First-principles data

rock-salt MnO (Fm3̄m) by PBE+U -> largest local moment 4.27 μ_B, saturation magnetisation μ_0M_s 0.00 T, min(E_non-FM) − EFM -64 meV per magnetic atom [lab value: ordered moment = 5 μB (for Mn, neutron diffraction)]
Li₂HfV₂O₅ (C2/c) by DFT-r2SCAN -> largest local moment 2.02 μ_B, saturation magnetisation μ_0M_s 0.00 T, min(E_non-FM) − EFM -304 meV per magnetic atom
GdPdBi (F4̄3m) by r2SCAN+rVV10 -> largest local moment 7.07 μ_B, saturation magnetisation μ_0M_s 0.00 T, min(E_non-FM) − EFM -9 meV per magnetic atom
Cs₂MoBr₂Cl₄ (I4/mmm) by r2SCAN+U+rVV10 -> largest local moment 1.44 μ_B, saturation magnetisation μ_0M_s 0.00 T, min(E_non-FM) − EFM -3 meV per magnetic atom
EuPb₂As₂ (P3̄m1) by r2SCAN+rVV10 (remark: the magnetic order is undecided) -> largest local moment 6.80 μ_B, saturation magnetisation μ_0M_s 0.54 T, spin polarization ratio at the Fermi energy (absolute value) 56 %, min(E_non-FM) − EFM 1 meV per magnetic atom
NiTcO₃ (R3̄) by PBE+U -> largest local moment 1.64 μ_B, saturation magnetisation μ_0M_s 0.00 T
CrTi₃O₈ (P4̄m2) by r2SCAN+U (remark: the magnetic order is undecided) -> largest local moment 1.83 μ_B, saturation magnetisation μ_0M_s 0.17 T, spin polarization ratio at the Fermi energy (absolute value) 100 %, min(E_non-FM) − EFM 0.0 meV per magnetic atom
Ra₂LaReO₆ (Fm3̄m) by PBE0 -> largest local moment 0.90 μ_B, saturation magnetisation μ_0M_s 0.00 T, min(E_non-FM) − EFM -50 meV per magnetic atom
U₂SbAs₃ (P4̄m2) by DFT-r2SCAN -> largest local moment 2.00 μ_B, saturation magnetisation μ_0M_s 0.00 T, spin polarization ratio at the Fermi energy (absolute value) 0.0 %, min(E_non-FM) − EFM -22 meV per magnetic atom
Cu₂OF₃ (R3̄) by DFT-r2SCAN -> largest local moment 1.12 μ_B, saturation magnetisation μ_0M_s 0.55 T
Ni₂PtO₄ (Cmmm) by PBE+U -> largest local moment 1.71 μ_B, saturation magnetisation μ_0M_s 0.00 T, min(E_non-FM) − EFM -61 meV per magnetic atom
CrIr (P6₃/mmc) by DFT-r2SCAN -> largest local moment 2.74 μ_B, saturation magnetisation μ_0M_s 0.00 T, spin polarization ratio at the Fermi energy (absolute value) 0.0 %, min(E_non-FM) − EFM -356 meV per magnetic atom
KLi₆WO₆ (R3̄m) by DFT-r2SCAN (remark: the magnetic order is undecided) -> largest local moment 0.45 μ_B, saturation magnetisation μ_0M_s 0.08 T, min(E_non-FM) − EFM 0.0 meV per magnetic atom
Ti6PtGe (Pm-3) by DFT-r2SCAN (remark: the magnetic order is undecided) -> largest local moment 0.06 μ_B, saturation magnetisation μ_0M_s 0.05 T, spin polarization ratio at the Fermi energy (absolute value) 11 %, min(E_non-FM) − EFM 1 meV per magnetic atom
CdCr2Te4 (Fd-3m) by DFT-r2SCAN -> largest local moment 3.18 μ_B, saturation magnetisation μ_0M_s 0.35 T, min(E_non-FM) − EFM 18 meV per magnetic atom
LiCdMn₂Se₄ (I4̄) by DFT-PBE -> largest local moment 3.79 μ_B, saturation magnetisation μ_0M_s 0.00 T, spin polarization ratio at the Fermi energy (absolute value) 0.0 %, min(E_non-FM) − EFM -7 meV per magnetic atom
V₂Be (I4/mmm) by DFT-PBE -> largest local moment 0.19 μ_B, saturation magnetisation μ_0M_s 0.00 T, spin polarization ratio at the Fermi energy (absolute value) 0.0 %, min(E_non-FM) − EFM -2 meV per magnetic atom
rhombohedral BiFeO₃ (R3c) by PBE+U -> largest local moment 3.79 μ_B, saturation magnetisation μ_0M_s 0.00 T, min(E_non-FM) − EFM -230 meV per magnetic atom [lab value: ordered moment = 3.7 μB (perovskite, for Fe, neutron diffraction); BiFeO3 (rhombohedral R3c): saturation magnetisation = 0.0149 T (film, 298 K, weak ferromagnetism, maximum field 30 kOe, substrate contribution subtracted, magnetic hysteresis loop)]
BaNiN (P42/mmc) by r2SCAN+rVV10 -> largest local moment 0.10 μ_B, saturation magnetisation μ_0M_s 0.03 T, spin polarization ratio at the Fermi energy (absolute value) 7 %
BaFe2P2 (I4/mmm) by DFT-r2SCAN -> largest local moment 2.55 μ_B, saturation magnetisation μ_0M_s 0.00 T, spin polarization ratio at the Fermi energy (absolute value) 0.0 %, min(E_non-FM) − EFM -205 meV per magnetic atom
Li₂V₇O₉ (P1̄) by DFT-r2SCAN (remark: the magnetic order is undecided) -> largest local moment 1.91 μ_B, saturation magnetisation μ_0M_s 0.18 T, spin polarization ratio at the Fermi energy (absolute value) 37 %, min(E_non-FM) − EFM -281.7 meV per magnetic atom
FeRh₃ (P6₃/mmc) by DFT-r2SCAN -> largest local moment 3.36 μ_B, saturation magnetisation μ_0M_s 0.00 T, spin polarization ratio at the Fermi energy (absolute value) 0.0 %, min(E_non-FM) − EFM -73.5 meV per magnetic atom
Cs₃EuCl₆ (P2₁/c) by DFT-PBE -> largest local moment 6.17 μ_B, saturation magnetisation μ_0M_s 0.17 T, min(E_non-FM) − EFM 0.0 meV per magnetic atom
TiCrGe (P6̄2m) by DFT-r2SCAN -> largest local moment 2.46 μ_B, saturation magnetisation μ_0M_s 0.45 T, spin polarization ratio at the Fermi energy (absolute value) 6 %, min(E_non-FM) − EFM 143 meV per magnetic atom
LiFeVO₄ (Cmcm) by DFT-r2SCAN -> largest local moment 3.34 μ_B, saturation magnetisation μ_0M_s 0.00 T, min(E_non-FM) − EFM -9 meV per magnetic atom
Cs₃AgNiO₃ (I4mm) by DFT-r2SCAN -> largest local moment 1.23 μ_B, saturation magnetisation μ_0M_s 0.00 T, min(E_non-FM) − EFM -4 meV per magnetic atom
Yb₂ReOs₃ (P6₃/mmc) by DFT-r2SCAN (remark: the magnetic order is undecided) -> largest local moment 0.15 μ_B, saturation magnetisation μ_0M_s 0.08 T, spin polarization ratio at the Fermi energy (absolute value) 10 %, min(E_non-FM) − EFM 1 meV per magnetic atom
LiMnAs (P4/nmm) by DFT-r2SCAN -> largest local moment 3.80 μ_B, saturation magnetisation μ_0M_s 0.00 T, min(E_non-FM) − EFM -489.7 meV per magnetic atom [lab value: ordered moment = 3.72 μB (tetragonal, antiferromagnetic, for Mn, 1.6 K, neutron powder diffraction)]
YMoO4 (I41/a) by r2SCANh -> largest local moment 0.45 μ_B, saturation magnetisation μ_0M_s 0.00 T, min(E_non-FM) − EFM -4 meV per magnetic atom
UTc2 (Cmcm) by DFT-r2SCAN -> largest local moment 1.67 μ_B, saturation magnetisation μ_0M_s 0.37 T, spin polarization ratio at the Fermi energy (absolute value) 33 %, min(E_non-FM) − EFM 27 meV per magnetic atom
Yb₂O₃ (R3̄c) by r2SCAN+rVV10 -> largest local moment 0.94 μ_B, saturation magnetisation μ_0M_s 0.34 T, min(E_non-FM) − EFM 1 meV per magnetic atom [lab value: Yb2O3 (Ia-3): ordered moment = 1.86 μB (for Yb, 1.25 K, site II)]
LiNi₂RhO₆ (Cm) by DFT-r2SCAN -> largest local moment 0.76 μ_B, saturation magnetisation μ_0M_s 0.00 T, spin polarization ratio at the Fermi energy (absolute value) 100 %, min(E_non-FM) − EFM -32.7 meV per magnetic atom